Calculated properties

At the DFT-PBE level, CoNiGeSi [Pmm2, No. 25] (uniaxially strained by +2.4% along [001], zero transverse strain) (remark: doubtful: it relaxed to a cell whose proportions differ from the given one's by over 8%) shows a calculated band gap Eg of 0.00 eV.
According to DFT-PBEsol, AgCuSe2 [P-4m2, No. 115] has a logarithmic average phonon frequency ω_log of 5.9 meV, a λL (clean limit) of 57 nm, a superconducting coherence length in the clean limit of 356 nm, a spread of SC gap Δ(k) over the FS of 31 % and a λ × mean-squared phonon energy of 74 meV².
According to DFT-PBE, zircon-type LuVO4 has a calculated band gap Eg of 2.85 eV. Experimentally, it has an optical gap of 3.76 eV (at an unstated temperature, by optical absorption, on a single crystal).
At the DFT (r2SCAN) level, YPaIr2Ge4 [Immm] shows a density ρ of 10.93 g cm⁻³, a cohesive energy per atom of 5.82 eV atom⁻¹ and a density of states at the Fermi level of 0.467 per eV per atom.
At the DFT-PBE level, Ga5As4Sb [Cm] (remark: doubtful: the gap is so narrow that the bands may be crossed or inverted) shows a calculated band gap Eg of 0.11 eV.
At the DFT (r2SCAN) level, V2RhAl2 [I4/mmm, No. 139] shows a magnetization M of 0.00 μ_B/atom.
According to hybrid DFT (HSE06), ZnBeSi2O6 [R-3, No. 148] has a calculated minimum direct band gap of 6.14 eV.
According to DFT (r2SCAN), Lu2BiZrO4 [P4/mmm, No. 123] has a calculated band gap Eg of 0.00 eV.
At the DFT-PBE level, YInN2 [P4/mmm, No. 123] shows a volume per atom of 14.0 A^3/atom.
According to r2SCAN, harmonic, Cd4B6O13 [I-43m] (element: Cd) has a lowest zone-center optical phonon frequency from r2SCAN (imaginary modes shown as negative) of 81 cm^-1, a r2SCAN frequency of the highest-lying Γ phonon before the LO-TO correction of 1067 cm^-1, a lowest r2SCAN vibrational frequency among modes that double the unit cell (negative for an imaginary mode) of 70 cm^-1, a wavenumber of the largest imaginary mode at the r²SCAN level (written as negative, 0 if absent) of 0 cm^-1, an ω_max (r2SCAN) of 1125 cm^-1 and an avg. phonon freq. (DFT, r2SCAN) of 550 cm^-1.
According to hybrid DFT (HSE06), Cs2NaAlF6 [Fm-3m, No. 225] has a volume per atom of 16.2 A^3/atom. Measurements on Cs2NaAlF6 (R-3m) find a volume of 16.42 Å³/atom (diffraction).
According to DFT (r2SCAN), Li2AlRhS4 [P2_1/m, No. 11] has a formation energy of -0.94 eV atom⁻¹.
At the DFT (LDA) level, Pb2ZnSTe2 [P-3m1] shows a C33 of 85.86 GPa, a C44 of 24.80 GPa, a ν (Hill average) of 0.342, a polycrystalline longitudinal sound velocity of 3.286 km s⁻¹, an aggregate shear-wave velocity VS of 1.608 km s⁻¹ and a Debye temperature from elastic constants of 181.3 K.
At the optB86b-vdW level, the (11-20) surface of HgZnS2 [R3m] (7.9 Å film) (remark: doubtful: it includes the strain energy of another functional's geometry) shows a surface energy per unit area of 0.40 J/m2.
At the CHGNet 0.3.0 (machine-learned potential) level, CsCl-type RuAl shows a volume per atom of 13.5 A^3/atom. Experimentally, it has a volume of 13.39 Å³/atom (diffraction).
According to DFT (LDA), L12 TaRh3 has a volume per atom of 14.0 A^3/atom. Measurements on it find a volume of 14.38 Å³/atom (diffraction).
At the r2SCAN+D4 level, Lu(OH)2Cl [Pnma, No. 62] shows a density ρ of 5.98 g cm⁻³ and an energy above the lowest-energy combination of other phases of -41 meV atom⁻¹.
According to DFT (r2SCAN), LuYS2 [R-3m, No. 166] has a density ρ of 6.75 g cm⁻³, an energy above the lowest-energy combination of other phases of -2 meV atom⁻¹, a cohesive energy per atom of 5.76 eV atom⁻¹ and a density of states at the Fermi level of 0.43 per eV per atom.
According to DFT-PBEsol, tetragonal rutile SnO2 (-2% isotropic strain within the (001) plane) has a volume per atom of 11.9 A^3/atom. Experimentally, unstrained SnO2 (P42/mnm) has a volume of 11.91 Å³/atom (diffraction).
According to hybrid DFT (HSE06), 2H-LiTaSe2 [P6_3/mmc, No. 194] has a calculated band gap Eg of 1.03 eV.
At the DFT (r2SCAN) level, SrAgP [P-6m2, No. 187] shows a magnetization M of 0.00 μ_B/atom.
At the hybrid DFT (HSE06) level, KAu3S2 [P-3m1, No. 164] shows a calculated band gap Eg of 2.31 eV.
According to DFT-PBE, Sr2CuF6 [Cmce, No. 64] has a magnetization M of 0.11 μ_B/atom.
At the DFT (r2SCAN) level, Pt2CuCd [P4/mmm] shows a volume per atom of 15.2 A^3/atom.